Computed values

r²SCAN+rVV10 predicts that P-62m Pd2Si(11-21) on Pm-3m SrMg(100) has an interfacial work of separation of 2.26 J m⁻², a minimum atom–atom distance between film and substrate of 2.56 Å and a contact potential difference of 1.69 eV.
r²SCAN + SOC gives n-type conduction in trigonal Pd₃P₂Se₆S₂ (space group P3̄m1, No. 164) a S (600 K, doping 1e+18 cm⁻³) of -607 μV/K, a S (600 K, doping 1e+19 cm⁻³) of -410 μV/K, a S (600 K, doping 1e+20 cm⁻³) of -230 μV/K and a S (600 K, doping 1e+21 cm⁻³) of -99 μV/K.
r2SCAN meta-GGA predicts that tetragonal Ru₂CoYC (space group P4/mmm, No. 123) has a Co–C nearest-neighbor distance of 1.96 Å, a Ru–C nearest-neighbor distance of 2.08 Å and an Y–Ru nearest-neighbor distance of 2.86 Å.
r2SCAN meta-GGA predicts that Ta4AlC2P (space group P-6m2) has a B0 of 216 GPa.
DFT (PBEsol) gives rhombohedral Al₃Ga₂In₂P₇ (space group R3m, No. 160) (remark: doubtful) a conduction-band effective mass of 0.38 m_e.
HSE06 hybrid DFT gives a Cu interstitial defect in a-ZnSnO₃ (remark: this method missed its lab check; a learned potential made the glass; only 3 of 6 sites gave a value; often inside a band) a trap level σ over sites (vertical transition +2 → +3, energies from Ev) of 0.15 eV.
PET-OMAD-S (machine-learned potential) gives monoclinic ordered HgCuS₁.₅Te₀.₅ (space group Cm, No. 8) (remark: without LO-TO splitting) a top zone-centre optical mode of 317 cm-1.
r²SCAN + SOC gives free holes in orthorhombic Li₂NaAsO₄ (space group Pmn2₁, No. 31) (remark: The holes are so heavy that they may hop rather than move in bands, which the calculation assumes) a largest ratio of power factor to scattering time at 300 K of 11 ×10¹⁰ W/(m K² s), a largest ratio of power factor to scattering time at 600 K of 15 ×10¹⁰ W/(m K² s) and a largest ratio of power factor to scattering time at 900 K of 15 ×10¹⁰ W/(m K² s).
r²SCAN+rVV10 gives monoclinic ThCs₂Cl₈ (space group C2/m, No. 12) an average Bader charge of Cs of 0.89 e, an average Bader charge of Th of 2.62 e and an average Bader charge of Cl of -0.55 e.
r²SCAN + SOC predicts that tetragonal IrRh₂Co (space group I4̄m2, No. 119) has a μ₀M_spin of 0.60 T.
r2SCAN meta-GGA gives cubic RhNi₇ (space group Fm3̄m, No. 225) (remark: metallic, and in good metals electrons carry most of the heat) a bulk/shear modulus ratio of 2.06, a longitudinal speed of sound of 6.13 km/s, a sound velocity vT (shear mode) of 3.33 km/s, an average sound velocity of 3.71 km/s, a θD of 496 K and a κ_min of 1.4 W/m-K.
r²SCAN+D3(BJ) gives a 2D sheet of rhombohedral Al₂MgSe₄ (space group R3̄m, No. 166) (2-layer-thick film) a cleaving energy of 0.26 J m⁻².
r2SCAN meta-GGA gives monoclinic Na₂CS₃ (space group C2/c, No. 15) a frequency ω of the strongest infrared-active mode of 897 cm-1, an integrated molar absorption coefficient of the strongest IR band of 730 km/mol, a total IR intensity of 1864 km/mol and a highest infrared-active longitudinal optical mode frequency of 936 cm-1.
r²SCAN+rVV10 gives tetragonal Sr₄SbP₂ (space group I4̄2d, No. 122) an average Bader charge of Sr of 1.38 e, an average Bader charge of Sb of -1.75 e and an average Bader charge of P of -1.89 e.
r²SCAN shifted to the HSE06 gap predicts that tetragonal Fe₂Zn₂OTe₃ (space group P4̄m2, No. 115) has a refractive index n (λ → ∞) of 2.90, an ε_inf of 8.43, a refractive index at a wavelength of 589 nm of 3.45, a birefringence in the long-wavelength limit of 0.054, an optical anisotropy Δn (589 nm) of 0.355 and an absorption threshold for vertical transitions at α = 1 μm⁻¹ of 1.61 eV.
PBE+U predicts that cubic Al₂FeO₄ (space group Fd3̄m, No. 227) has an E_form of -2.82 eV per atom. When it is measured, the formation enthalpy is -1969 kJ/mol (298 K).
r²SCAN+rVV10 gives monoclinic VCrSe₄ (space group P2/m, No. 10) a magnetic moment at the Cr site of 2.68 Bohr magnetons and a magnetic moment at the V site of 1.10 Bohr magnetons.
r2SCAN meta-GGA gives CsCl-type PtSc an E_form of -1.30 eV per atom. In experiments on it, the formation enthalpy is -209.6 kJ/mol, or -1.086 eV/atom.
r²SCAN+rVV10 gives amorphous indium-silver-arsenic-selenium (17 at.% In, 5 at.% Ag, 21 at.% As and 57 at.% Se) (remark: a learned potential made the glass) a mass density of 5.14 g/cm³.
HSE06@PBE predicts that monoclinic ordered Sn₀.₅Ge₀.₅Se₀.₂₅Te₀.₇₅ (space group Cm, No. 8) ([010], [001] shear strain component = +4.5%) has a calculated energy gap of 0.47 eV.
MS0 gives InGaAl2Sb4 (space group P-42m) an E_form of -0.19 eV per atom.
r2SCAN meta-GGA gives the (001) surface of TaPd2Pt (space group I4/mmm) a specific surface energy of 2.08 J m⁻².
r²SCAN+rVV10 gives rhombohedral Hf₅P₂Te₄ (space group R3̄m, No. 166) a mean atoms-in-molecules (AIM) basin volume for Hf of 14.5 Å^3, a mean atoms-in-molecules (AIM) basin volume for P of 22.9 Å^3 and a mean atoms-in-molecules (AIM) basin volume for Te of 33.3 Å^3.
r2SCAN meta-GGA predicts that K6TeO6 (space group R-3) has a conduction-band effective mass of 0.49 m_e.